compound & symmetry & case & measured & theory & remark & result \\
\hline
gamma0-Li₂MgSiO₄ & - & - & - & r2SCAN meta-GGA & - & heat capacity at 50 K and constant volume 8.8 J/(mol K); heat capacity at 100 K and constant volume 37.6 J/(mol K); heat capacity at 200 K and constant volume 95.2 J/(mol K); heat capacity at 298 K and constant volume 132.0 J/(mol K); heat capacity at 600 K and constant volume 176.0 J/(mol K); heat capacity at 1000 K and constant volume 190.4 J/(mol K) \\
YMnRh₂ & Fm3̄m & - & - & r2SCAN meta-GGA & - & energy above hull (E_hull) 31 meV/atom; cohesive energy of the solid 5.18 eV atom⁻¹; density of states at the Fermi level 0.45 per eV per atom; bare electronic specific heat coefficient γ 4.28 mJ/(mol K²); density 8.58 g/cm³ \\
Y3ScRu4 & P4/mmm & - & - & r2SCAN meta-GGA & - & energy above hull (E_hull) 48 meV/atom; cohesive energy of the solid 5.53 eV atom⁻¹; density of states at the Fermi level 0.67 per eV per atom; bare electronic specific heat coefficient γ 12.56 mJ/(mol K²); density 7.95 g/cm³ \\
Fe₃NiSi₄ & R3 & at 2.5 GPa & - & PBEsol+DMFT & - & Sommerfeld coefficient γ 34.568 mJ/(mol K²) \\
Ca₂LaMn₄AmO₁₂ & Pm & - & - & r2SCAN+U & - & energy above hull (E_hull) 18 meV/atom; density of states at the Fermi level 0.24 per eV per atom; bare electronic specific heat coefficient γ 11.2 mJ/(mol K²); density 6.49 g/cm³; ΔHf (incl. SOC) -2.736 eV atom⁻¹ \\
NiP₂O₇ & P2₁ & - & - & r2SCAN+U & - & 100 K vibrational entropy 27 J/(mol K); 200 K vibrational entropy 82 J/(mol K); 298 K vibrational entropy 135 J/(mol K); 600 K vibrational entropy 265 J/(mol K); 1000 K vibrational entropy 380 J/(mol K) \\
Ti₅MoIr₄ & P4/mmm & - & - & r2SCAN meta-GGA & - & energy above hull (E_hull) 98 meV/atom; cohesive energy of the solid 6.54 eV atom⁻¹; density of states at the Fermi level 0.85 per eV per atom; bare electronic specific heat coefficient γ 20.0 mJ/(mol K²); density 12.19 g/cm³; ΔHf (incl. SOC) -0.780 eV atom⁻¹ \\
Sc₄NiSi₈ & Pmm2 & - & - & r2SCAN meta-GGA & - & energy above hull (E_hull) 69 meV/atom; cohesive energy of the solid 5.05 eV atom⁻¹; density of states at the Fermi level 0.27 per eV per atom; bare electronic specific heat coefficient γ 8.2 mJ/(mol K²); density 3.64 g/cm³ \\
Au6Zn & P4/mmm & - & - & r2SCAN meta-GGA & - & energy above hull (E_hull) 70 meV/atom; cohesive energy of the solid 3.16 eV atom⁻¹; density of states at the Fermi level 0.25 per eV per atom; bare electronic specific heat coefficient γ 4.20 mJ/(mol K²); density 16.1 g/cm³; ΔHf (incl. SOC) -0.020 eV atom⁻¹ \\
ScMgNiRh & P4mm & - & - & r2SCAN meta-GGA & - & energy above hull (E_hull) 65 meV/atom; cohesive energy of the solid 4.53 eV atom⁻¹; density of states at the Fermi level 0.30 per eV per atom; bare electronic specific heat coefficient γ 2.80 mJ/(mol K²); density 6.32 g/cm³ \\
C₅₂H₃₇Si₁₁ glass (ρ = 1.723 g/cm³) & - & - & - & r2SCAN+rVV10 & a learned potential made the glass & vibrational entropy at 300 K 0.936 k_B per atom; zero-point energy 199 meV/atom \\
Y6In2CO & Fm-3m & - & - & r2SCAN meta-GGA & - & energy above hull (E_hull) 0.0 meV/atom; cohesive energy of the solid 5.18 eV atom⁻¹; density of states at the Fermi level 0.41 per eV per atom; bare electronic specific heat coefficient γ 9.6 mJ/(mol K²); density 5.79 g/cm³ \\
Zr₃Co₃Zn & Cmcm & - & - & r2SCAN meta-GGA & - & energy above hull (E_hull) 82 meV/atom; cohesive energy of the solid 4.91 eV atom⁻¹; density of states at the Fermi level 0.62 per eV per atom; bare electronic specific heat coefficient γ 10.15 mJ/(mol K²); density 7.76 g/cm³ \\
Ba₂AlSbSe₅ & Cmc2₁ & - & - & r2SCAN+rVV10 & - & heat capacity at 50 K and constant volume 100.8 J/(mol K); heat capacity at 100 K and constant volume 166.5 J/(mol K); heat capacity at 200 K and constant volume 204.3 J/(mol K); heat capacity at 298 K and constant volume 215.1 J/(mol K); heat capacity at 600 K and constant volume 222.3 J/(mol K); heat capacity at 1000 K and constant volume 223.2 J/(mol K) \\
V₂GaB & P6₃/mmc & - & - & PBEsol+DMFT & - & Sommerfeld coefficient γ 3.796 mJ/(mol K²) \\
CaYRhPt & F4̄3m & - & - & r2SCAN meta-GGA & - & energy above hull (E_hull) 82 meV/atom; cohesive energy of the solid 5.19 eV atom⁻¹; density of states at the Fermi level 0.38 per eV per atom; bare electronic specific heat coefficient γ 3.60 mJ/(mol K²); density 8.78 g/cm³; ΔHf (incl. SOC) -0.840 eV atom⁻¹ \\
Ge₄₀Te₄₂Se₁₈ glass (at.%) & - & - & - & r2SCAN+rVV10 & a learned potential made the glass & vibrational entropy at 300 K 5.36 k_B per atom; zero-point energy 22.5 meV/atom \\
YN & P6₃/mmc & - & YN (Fm-3m): standard entropy 37.7 J/(mol K) (298 K) & DFT (PBEsol) & - & entropy at 298.15 K 41.42 J/(mol K) \\
TiTa₃ & Immm & at 8 GPa & - & PBEsol+DMFT & - & Sommerfeld coefficient γ 16.276 mJ/(mol K²) \\
CoPt & P3̄m1 & +1% biaxial strain in the (0001) plane & - & PBEsol+DMFT & - & Sommerfeld coefficient γ 48.96 mJ/(mol K²) \\
Li₂SrGeS₄ & I4̄2m & temperature: 300 & volume 20.73 Å³/atom (293 K, diffraction) & PET-MAD, anharmonic (SCPH), at 300 K, on a structure that the potential relaxed and DFT didn't & - & mean atomic volume at 300 K by SCPH with a machine-learned force field (MLFF) 21.37 Å³ per atom; S_vib (300 K, SCPH, MLIP) 221.6 J/(mol K) \\
LaRu₄P₃ & P4/mmm & - & - & r2SCAN meta-GGA & - & energy above hull (E_hull) 39 meV/atom; cohesive energy of the solid 5.78 eV atom⁻¹; density of states at the Fermi level 0.59 per eV per atom; bare electronic specific heat coefficient γ 11.04 mJ/(mol K²); density 8.17 g/cm³ \\
Ti₅Ru₄Cu & P4/mmm & - & - & r2SCAN meta-GGA & - & energy above hull (E_hull) 29 meV/atom; cohesive energy of the solid 5.92 eV atom⁻¹; density of states at the Fermi level 0.53 per eV per atom; bare electronic specific heat coefficient γ 12.4 mJ/(mol K²); density 8.16 g/cm³ \\
Ni₂InTe & Pbcm & (100) facet, 7.9 Å film & - & PBEsol+DMFT & - & Sommerfeld coefficient γ 9.692 mJ/(mol K²) \\
ScTi₂B₂N₂ & R3̄m & - & - & r2SCAN, harmonic & - & upper bound over lower bound of the lowest forbidden phonon frequency range (DFT-r2SCAN, 1 if there is none) 1.01; ZPVE (r²SCAN) 86.9 meV/atom; r2SCAN phonon entropy Sph(298 K) 83.3 J/(mol K) \\
Ba₂Ni₂Sb₂N & C2/m & - & - & r2SCAN meta-GGA & - & energy above hull (E_hull) 9 meV/atom; cohesive energy of the solid 4.03 eV atom⁻¹; density of states at the Fermi level 0.54 per eV per atom; bare electronic specific heat coefficient γ 8.89 mJ/(mol K²); density 6.39 g/cm³; ΔHf (incl. SOC) -0.705 eV atom⁻¹ \\
TaMoFe₄ & P3̄m1 & +1.2% biaxial strain in the (0001) plane & - & PBEsol+DMFT & - & Sommerfeld coefficient γ 33.114 mJ/(mol K²) \\
Ca₂Pt₂Ge & C2/c & - & - & r2SCAN+DMFT at 600 K with a fixed double counting & - & magnetic-ion contribution to the states at the poorer edge of the DMFT gap (0 if there is no gap or a wide band sets it) 0.00 %; electronic heat capacity coefficient by DMFT 4.80 mJ/(mol K²) \\
half-Heusler ZrIrAs & - & - & - & a learned potential, quasi-harmonic to first order, at constant pressure, without any electrons' part, on a structure that the potential relaxed and DFT didn't & - & heat capacity at constant pressure at 300 K by a learned potential 70.8 J/(mol K) \\
AuInTe₂ & I4̄2m & - & - & r2SCAN+rVV10 & - & 50 K vibrational entropy 48.0 J/(mol K); 100 K vibrational entropy 96.0 J/(mol K); 200 K vibrational entropy 157.6 J/(mol K); 298 K vibrational entropy 196.0 J/(mol K); 600 K vibrational entropy 264.8 J/(mol K); 1000 K vibrational entropy 315.6 J/(mol K) \\
Y12Co6Pd & Im-3 & - & - & r2SCAN meta-GGA & - & energy above hull (E_hull) 62 meV/atom; cohesive energy of the solid 4.42 eV atom⁻¹; density of states at the Fermi level 0.80 per eV per atom; bare electronic specific heat coefficient γ 36.1 mJ/(mol K²); density 5.68 g/cm³ \\
KTl₂RuBr₈ & P2/m & - & - & r2SCAN+rVV10 & - & energy above hull (E_hull) 70 meV/atom; cohesive energy of the solid 2.80 eV atom⁻¹; density of states at the Fermi level 0.58 per eV per atom; bare electronic specific heat coefficient γ 16.4 mJ/(mol K²); density 5.37 g/cm³; ΔHf (incl. SOC) -0.770 eV atom⁻¹ \\